First-principles data

compound & space group & case & theory & electronic heat capacity coefficient γ [mJ/(mol K²)] & measured \\
\hline
layered perovskite Sr2MoO4 & I4/mmm & +1.2% shear strain between [110] and [001] & PBEsol+DMFT & 11.977 & Sr2MoO4 (I4/mmm): Sommerfeld coefficient 11.97 mJ/(mol K²) (below 10 K, by heat-pulse calorimetry, on a polycrystal) \\
Nb15In & Pm-3m & - & PBEsol+DMFT & 49.20 & - \\
Ag$_7$Co & I4/mmm, tetragonal & lattice parameters set to CoPd$_7$ values & PBEsol+DMFT & 32.432 & - \\
Al$_4$Co & I4/mmm, tetragonal & - & PBEsol+DMFT & 6.245 & - \\
CoIn$_2$ & Fddd, orthorhombic & (100) surface plane, film 3.9 angstroms in thickness & PBEsol+DMFT & 26.772 & - \\
Al$_2$Ru$_7$ & P$\bar{3}$m1, trigonal & lattice parameters set to Fe$_7$Al$_2$ values & PBEsol+DMFT & 27.279 & - \\
Al$_2$CoRh & Fm$\bar{3}$m, cubic & - & PBEsol+DMFT & 3.568 & - \\
MgNi2Ga & P4/mmm & - & PBEsol+DMFT & 5.856 & - \\
Ti2Co4InAl & P4/mmm & - & PBEsol+DMFT & 35.016 & - \\
Cu$_4$Ti$_3$ & I4/mmm, tetragonal & biaxial ε$_∥$ = -1%, (001) plane & PBEsol+DMFT & 16.520 & - \\
VSnS4 & P2/c & - & PBEsol+DMFT & 23.598 & - \\
WC-type molybdenum monocarbide (MoC) & - & biaxial ε$_∥$ = +1%, (0001) plane & PBEsol+DMFT & 1.068 & unstrained MoC (phase not stated): Sommerfeld coefficient 4.4 mJ/(mol K²) (nearly stoichiometric, composition closest to 1:1) \\